Calculated properties

CsF6I (R-3m) / DFT (r2SCAN) / volume 19.9 A^3/atom
SnTiSiGeO7 (P1) / DFT (r2SCAN) / m_h* (harmonic average over directions) 1.601 m_e
AlP(100) [F-43m] on Sr3As4(010) [Fdd2] / r2SCAN+rVV10 with HSE06 band edges / VBO (AlP − Sr3As4) -0.36 eV / CBO (AlP − Sr3As4) 0.77 eV
F2Ga4O5 (C2/m) / r2SCAN+rVV10 / ρ_calc 5.68 g/cm^3 / cohesive energy per atom 4.82 eV atom⁻¹
cubic antiperovskite Ca3GeO / DFT-PBEsol / volume 20.4 A^3/atom [lab value: volume 21.14 Å³/atom (diffraction)]
intermetallic La4Ru2Rh (Fdd2) / DFT (r2SCAN) / La-5d N(E_F) per eV per La atom 0.68 / La-4f N(E_F) per eV per La atom 0.059 / Ru-4d N(E_F) per eV per Ru atom 0.41 / Rh-4d N(E_F) per eV per Rh atom 0.23
Bi4GeTe7 (P-3m1), magnesium substituting for bismuth (site 1 of 2), 1 out of 12 / MACE-MPA-0 (machine-learned potential) (remark: doubtful: it includes the strain energy of another functional's geometry) / ΔE_sub -0.77 eV
Sr2Bi2O2Se3 (C2/m), Ni on Bi's site / r2SCAN with HSE06 band edges (remark: further charges may be stable) / no. of unpaired e⁻ (charge -1) 2 / no. of unpaired e⁻ (charge -2) 1